1. MgCdHgS₃ in P3m1, trigonal: PBE hole mass (harmonic mean over directions) 0.279 m_e
2. AlBNAs in R3m, rhombohedral, -1% biaxial strain in the (0001) plane: PBEsol volume 12 Å³/atom
3. LiAuAl₂Te₄ in I4̄, tetragonal: DD-r2SCANH with spin-orbit coupling theoretical band gap 2.2 eV
4. Cs₂AlBr₅ in I4/mcm, tetragonal: r2SCAN+rVV10 formation energy -1.6 eV/atom
5. AlGeSe in R-3m: optB86b-vdW volume 25 Å³/atom
6. LaB₆ in Pm3̄m, cubic: r²SCAN resistivity at 300 K 7 μΩ cm [experimental value: resistivity = 15 μΩ cm (CaB6 type)]
7. AlP₃O₉ in R32, rhombohedral: r²SCAN electronic permittivity by r2SCAN 2.08
8. SrAg2O4 in Cmmm: r²SCAN density 5.59 g/cm³, energy above competing phases 126 meV/atom, cohesive energy 3.68 eV/atom
9. Li3In2 in R-3m: SCAN (remark: doubtful: it includes the strain energy of another functional's geometry) formation energy -0.4 eV/atom [experimental value: formation enthalpy = -130.5 kJ/mol (298 K, solution calorimetry in liquid tin)]
10. TlAgV₂O₆ in C2/c, monoclinic: HSE06 theoretical band gap 3.6 eV
11. ordered LiCl₀.₇₅Br₀.₂₅ in Cmmm, orthorhombic, -2% uniaxial strain along [100]: PBE lowest optical phonon at the zone centre (negative if imaginary) 86.94 cm⁻¹
12. SrRh₄Ga₃Ge₃ in P6̄m2, hexagonal: r²SCAN formation energy -0.5 eV/atom